Computed values

- Sn2O(CN2) in Pccn, electrons: r2SCAN+SOC Seebeck coefficient (1e+18 cm⁻³ doping, 600 K) -571 μV/K, Seebeck coefficient (1e+19 cm⁻³ doping, 600 K) -374 μV/K, Seebeck coefficient (1e+20 cm⁻³ doping, 600 K) -193 μV/K, Seebeck coefficient (1e+21 cm⁻³ doping, 600 K) -75 μV/K
- 1:2 ordered perovskite barium cobalt niobate: r2SCAN+U net magnetization 0.0 Bohr magnetons per atom; vs experimental value: saturation moment per atom = 0.14 μB (powder, in a saturating field, 0.64 K, high-field VSM)
- vacancy-ordered double perovskite PdCs2I6, conduction electrons: HSE06+SOC Seebeck coefficient (1e+18 cm⁻³ doping, 300 K) -445 μV/K, Seebeck coefficient (1e+19 cm⁻³ doping, 300 K) -252 μV/K, Seebeck coefficient (1e+20 cm⁻³ doping, 300 K) -93 μV/K, Seebeck coefficient (1e+21 cm⁻³ doping, 300 K) -21 μV/K
- MoSnO4F2(001) surface in No. 2: r2SCAN+rVV10 semilocal ionisation potential IP = E_vac − EV 9.77 eV, depth of the conduction band minimum below the vacuum level in semilocal DFT 6.22 eV
- Rb4Th2(P2Se6)3 in P-1, interstitial H: r2SCAN+rVV10 with HSE06 band edges (-/+) charge transition level above the VBM 1.31 eV, (-/+) charge transition level below the CBM 1.03 eV
- TaHfAsP in No. 186: PET-OMat-S (machine-learned potential) E_f -0.8 eV/atom
- Ru2NiSr6O12 in No. 12: r2SCAN meta-GGA critical temperature for antiferromagnetic order 230 K, T_MFA 514 K, magnon bandwidth W 183 meV, maximum magnon velocity 24 km/s, velocity of the slowest spin waves 4.5 km/s
- SrPdGa in Pnma: r2SCAN meta-GGA density of states at the Fermi level 0.59 per eV per atom
- Mo5NbZr2 in No. 12: MACE-MPA-0 (machine-learned potential) G_VRH 65.75 GPa, polycrystalline Young's modulus (Hill) 178.1 GPa, Poisson's ratio (Voigt–Reuss–Hill average) 0.355, polycrystalline longitudinal sound velocity 5.693 km/s, transverse elastic wave velocity in the polycrystal 2.701 km/s, Debye characteristic temperature from elastic data 349.2 K
- BaTe2O6 in No. 63: r2SCAN meta-GGA F_vib(50 K) 63 meV atom⁻¹, F_vib(100 K) 60 meV atom⁻¹, F_vib(200 K) 48 meV atom⁻¹, F_vib(298 K) 28 meV atom⁻¹, F_vib(600 K) -69 meV atom⁻¹, F_vib(1000 K) -254 meV atom⁻¹
- VRh in Cmmm: HSE06 hybrid DFT theoretical electronic band gap 0.0 eV
- CrNiBi2O6 in No. 14: r2SCAN+U avg. Bader vol. (Bi) 15.8 Å³, avg. Bader vol. (Ni) 8.5 Å³, avg. Bader vol. (Cr) 7.1 Å³, avg. Bader vol. (O) 11.5 Å³
- GdP5 in No. 11: r2SCAN meta-GGA shear modulus 43.1 GPa, Young's modulus of elasticity 106 GPa, Poisson ratio 0.24, ρ 4.17 g/cm^3, bulk modulus under hydrostatic loading 63.7 GPa, A^U 0.54
- AcAs in No. 225: G0W0@r2SCAN (with r2SCAN's spin-orbit coupling added) theoretical lowest direct G₀W₀ quasiparticle gap including SOC 0.51 eV, theoretical difference between the direct and fundamental band gaps (G0W0+SOC) 0.15 eV
- Ni4As3SeS4 in No. 146: HSE06 hybrid DFT theoretical electronic band gap 0.0 eV
- In3Au4Sb3Bi2 in No. 8: DFT (PBEsol) electronic density of states near the Fermi level (within about 0.4 eV) 0.377 states/eV per atom
- LuV0.25Rh0.75O3 in No. 62, random solid solution: r2SCAN+U E_f -2.7 eV/atom
- ErLi2CsI6 in No. 148: r2SCAN+rVV10 (remark: 4f levels left out) energy above hull (E_hull) 30 meV atom⁻¹, ρ 4.10 g/cm^3, formation energy per atom including spin-orbit coupling -1.514 eV/atom
- Ga4SnSb2Te in I-42m: evGW0 theoretical electronic band gap 0.7 eV
- Cu2IrZr in No. 139: r2SCAN meta-GGA Im ε_inter at ħω = 0.5 eV 17, Im ε_inter at ħω = 0.75 eV 12, Im ε_inter at ħω = 1 eV 8.8, Im ε_inter at ħω = 1.25 eV 12, Im ε_inter at ħω = 1.5 eV 14, Im ε_inter at ħω = 2 eV 20
- CrAgF6 in No. 2: r2SCAN+U+rVV10 stiffness coefficient c24 7.7 GPa, stiffness coefficient c25 -13.4 GPa, stiffness coefficient c26 -1.4 GPa, stiffness coefficient c34 -12.4 GPa, stiffness coefficient c35 7.9 GPa, stiffness coefficient c36 -2.3 GPa
- strontium metaniobate(010) surface in No. 60, against: SiC: band alignment (HSE06, as a correction to r2SCAN) CBO with respect to cubic SiC (HSE06) 1.41 eV, HSE06 VBO for holes coming from cubic SiC 1.85 eV, HSE06 limiting barrier height for carriers from cubic SiC at the most stable facet 1.41 eV
- NiCo3Cr6Si2C2 in No. 25: r2SCAN meta-GGA shear modulus 90 GPa, Young's modulus of elasticity 227 GPa
- ZnIrCaSr in No. 160: r2SCAN+rVV10 Sr 4d projected DOS at the Fermi level (states/eV per Sr atom) 0.70, Ca 3d projected DOS at the Fermi level (states/eV per Ca atom) 0.48, Ir 5d projected DOS at the Fermi level (states/eV per Ir atom) 0.64, Zn 3d projected DOS at the Fermi level (states/eV per Zn atom) 0.025